Laboratory data

- VH2 (CaF2 type, Fm-3m, Z = 4): conventional cell volume (experimental) 78.13 Å³
- Na8Fe2O7 (P21/c, 68 atoms per cell, diffraction): conventional cell volume (experimental) 925 Å³
- MgB2 (P6/mmm, 3 atoms per cell, polycrystal, 298 K, sintered 660 C 48 h, XRD Rietveld refinement): conventional cell volume (experimental) 29.02 Å³
- TmRu2 (MgZn2 type (C14), P63/mmc, 12 atoms per cell): conventional cell volume (experimental) 207 Å³
- ThFe2Ge2 (ThCr2Si2 type, I4/mmm, 10 atoms per cell, powder, X-ray diffraction): conventional cell volume (experimental) 171.1 Å³
- HgMoO4 (C2/c, 24 atoms per cell, diffraction): conventional cell volume (experimental) 325.8 Å³
- NaScO2 (R-3m, hexagonal axes, Z = 3, diffraction): conventional cell volume (experimental) 141.2 Å³
- CdUO4 (α, R-3m, hexagonal axes, Z = 3, powder diffraction): conventional cell volume (experimental) 225.8 Å³
- UN (Fm-3m, 8 atoms per cell, diffraction): conventional cell volume (experimental) 116.5 Å³
- PbO (Pbcm, 8 atoms per cell, diffraction): conventional cell volume (experimental) 152.6 Å³
- K2Mg2(SO4)3 (langbeinite, P213, Z = 4): conventional cell volume (experimental) 975.9 Å³
- YHg3 (P63/mmc, Z = 2, diffraction): conventional cell volume (experimental) 180.4 Å³
- Pb(Fe3(OH)6(SO4)2)2 (plumbojarosite, R-3m, hexagonal axes, 153 atoms per cell): conventional cell volume (experimental) 1557 Å³
- Sb2S2O (P-1, Z = 4, diffraction): conventional cell volume (experimental) 427.1 Å³
- K3Nb8O21 (P63/mcm, 64 atoms per cell, diffraction): conventional cell volume (experimental) 874.6 Å³
- MnTe (P63/mmc, 4 atoms per cell, polycrystal, 4 K, neutron powder diffraction): conventional cell volume (experimental) 97.71 Å³